Calculated properties

Formula; Space group; System; Theory; Remark; Result; observed
tetragonal BaGaAlTe4; P4/nbm; vanadium-for-Ga substitution; r2SCAN+rVV10 with HSE06 band edges; -; "ε(+1/0) − Ev 0.35 eV; donor ionization energy (+1/0) 1.31 eV"; -
Mg4Zn3O7; R3m; -4.5% biaxial strain in the (11-20) plane; CHGNet 0.3.0 (machine-learned potential); -; V/N 9 Å3/atom; -
monoclinic V2O5; C2/m; -; r2SCAN+U; -; V/N 13 Å3/atom; volume 12.42 Å³/atom (diffraction)
cubic ScCrF6; Fm-3m; (110) slab, top layer half a plane of F, then ScCrF2; r2SCAN+U; -; "position of filled surface states above the valence band edge 0.82 eV; onset of empty surface states below the bulk CB edge 0.28 eV; direction-averaged surface stress (tensile positive) -0.4 N/m"; -
orthorhombic Y5ON4; Immm; -; r2SCAN; -; "first-neighbor distance r(Y–N) 2.36 Å; first-neighbor distance r(Y–O) 2.43 Å"; -
tetragonal La2AgCu; P4/mmm; -; HSE06; without LO-TO splitting; maximum zone-center phonon frequency (no LO-TO splitting) 107 cm-1; -
3R-MoS2; -; -; r2SCAN+rVV10 with HSE06 band edges; -; "p-type limit of EF − EV -1.49 eV; n-type doping limit below the CBM -0.86 eV"; -
C19H13CoNO5; C2/c; -; r2SCAN+rVV10; -; "first-neighbor distance r(H–C) 1.08 Å; first-neighbor distance r(C–O) 1.26 Å; first-neighbor distance r(N–O) 1.33 Å; closest C–C contact distance 1.37 Å; first-neighbor distance r(Co–O) 2.05 Å"; -
B4N2PAs; R3m; -; HSE06; -; calculated smallest valence-to-conduction band gap at the same k-point 1.616 eV; -
NiIr3; R-3m; -; r2SCAN; -; "worst-axis ρ0λ 6.02 ×10⁻¹⁶ Ω m²; degree of transport spin polarisation 1 %"; -
cubic CrFeCoSi; F-43m; -; r2SCAN; without LO-TO splitting; maximum zone-center phonon frequency (no LO-TO splitting) 337 cm-1; -
monoclinic Ca2LaSbO6; P21/c; -; r2SCAN; -; "5p orbital population per Sb atom (occupied states) 1.1; barycentre of the filled part of the Sb 5p band referenced to the valence band edge Ev -3.94 eV; 2p orbital population per O atom (occupied states) 5.1; barycentre of the filled part of the O 2p band referenced to the valence band edge Ev -1.70 eV"; -